Simulation summary

Within r²SCAN, BaSr2SnO (#123) is found to have an isotropically averaged linear thermal expansion coefficient (TEC) at 300 K of 15.53 10⁻⁶/K, a heat-capacity-weighted average of the mode Grüneisen parameters at 300 K of 1.562, a constant-pressure heat capacity (Cp) at 300 K of 122.20 J/(mol K) and a S_298.15 of 209.25 J/(mol K).

Hf2TiIr9 (#164) was studied in PET-OMAD-S (machine-learned potential), where its isotropically averaged linear thermal expansion coefficient (TEC) at 300 K equals 6.997 10⁻⁶/K, its heat-capacity-weighted average of the mode Grüneisen parameters at 300 K equals 2.186, its constant-pressure heat capacity (Cp) at 300 K equals 290.9 J/(mol K) and its S_298.15 equals 425.5 J/(mol K).

Within PBEsol, chalcopyrite CuInSe2 is found to have an isotropically averaged linear thermal expansion coefficient (TEC) at 300 K of 6.648 10⁻⁶/K, a heat-capacity-weighted average of the mode Grüneisen parameters at 300 K of 0.763, a constant-pressure heat capacity (Cp) at 300 K of 95.96 J/(mol K) and a S_298.15 of 158.76 J/(mol K). Experiment gives it a linear thermal expansion coefficient of 6.6 10⁻⁶/K and a standard entropy of 163 J/(mol K) (298 K, EMF).

γ-CuI (at 2 gigapascals) was studied in LDA, where its isotropically averaged linear thermal expansion coefficient (TEC) at 300 K equals 8.557 10⁻⁶/K, its heat-capacity-weighted average of the mode Grüneisen parameters at 300 K equals 1.044, its constant-pressure heat capacity (Cp) at 300 K equals 48.56 J/(mol K) and its S_298.15 equals 84.32 J/(mol K). When CuI (F-43m) at ambient pressure is measured, the linear thermal expansion coefficient is 19.2 10⁻⁶/K and the heat capacity is 54.06 J/(mol K) (powder, 298.15 K, low-temperature data of King et al.). When CuI (zincblende, F-43m) at ambient pressure is measured, the standard entropy is 96.6 J/(mol K).